Task: estimate the r²SCAN+rVV10 result for hexagonal Na2S (P63mc, No. 186).
Answer: cell volume per atom 22 Å^3/atom
As measured, Na2S (Fm-3m) has a volume of 23.39 Å³/atom (diffraction).

Task: estimate the r²SCAN+rVV10 result for Bi (C2).
Answer: calculated density 9.83 g/cm^3, ΔE vs. competing phases 116 meV/atom, energy of cohesion 2.43 eV per atom and N(E_F) 0.34 per eV per atom
Experimentally, Bi (R-3m) has a cohesive energy of 2.16 eV per atom. Experimentally, Bi (rhombohedral, R-3m) has a density of 9.8 g/cm³ (298 K).

Q: What does PBEsol give for fluorite-type PtSn2 (ε = +3% along [111], all other strain components zero)?
A: The ρ_ph(300 K) in the ab plane is 13.06 μΩ cm, the 300 K lattice-scattering resistivity along c is 12.99 μΩ cm, the e-ph coupling constant is 0.377 and the electron mean free path at 300 K is 11.85 nm.

Task: estimate the PBE result for ZrTa2C3 (P-3m1).
Answer: unit-cell parameter a 3.212 Å and unit-cell parameter c 7.882 Å

Task: estimate the HSE06 result for tetragonal Ba2HfS4 (I4/mmm, No. 139).
Answer: calculated band gap 1.6 eV

Task: estimate the r2SCAN result for trigonal ZrMoTe2S2 (P3m1, No. 156).
Answer: calculated density 5.39 g/cm^3, energy of cohesion 4.67 eV per atom and N(E_F) 0.158 per eV per atom

Task: estimate the r²SCAN with spin-orbit coupling result for BiSnTe (P-3m1).
Answer: signed inversion gap at the r2SCAN level (positive if normal, negative if inverted) -1.02 eV

Task: estimate the r²SCAN+D3(BJ) result for orthorhombic Cs3RbF4 (Cmmm, No. 65) (+1.5% axial strain in the [100] direction).
Answer: calculated band gap 5.9 eV

Task: estimate the r2SCAN result for rhombohedral LiC (R-3m, No. 166).
Answer: cell volume per atom 9 Å^3/atom
Measurements on LiC (Immm) find a volume of 11.99 Å³/atom (diffraction).

Q: What does rev-vdW-DF2 give for K3NaH4 (Pm-3m)?
A: The calculated density is 1.47 g/cm^3 and the ΔE vs. competing phases is 35 meV/atom.

Task: estimate the PBE+D3(BJ) result for a 2D slab of hexagonal WS2 (P63/mmc, No. 194) (2-layer).
Answer: cleaving energy 0.6 J/m²

Task: estimate the PBE result for Mg2FeWO6 (R3).
Answer: heat of formation -2.1 eV per atom

Task: estimate the PET-MAD-S 1.6 (machine-learned potential) result for B27 TiSi.
Answer: heat of formation -0.8 eV per atom
Experimentally, it has a formation enthalpy of -39.2 kcal/mol (orthorhombic).

Q: What does AM05 give for zinc blende ZnS (F-43m, No. 216) (at p = 3 GPa)?
A: The electron band mass is 0.18 m₀.
In experiments on ZnS (zincblende, F-43m) at ambient pressure, the electron mass is 0.34 m_e (average mass at zone centre).

Q: What does PBE give for marcasite-type RuN2?
A: The compression modulus is 290 GPa.
Experimentally, it has a bulk modulus of 330 GPa (equation of state).

Task: estimate the r2SCAN result for orthorhombic CaPd3P (Aea2, No. 41).
Answer: calculated density 7.27 g/cm^3, ΔE vs. competing phases -13 meV/atom, energy of cohesion 4.41 eV per atom and N(E_F) 0.29 per eV per atom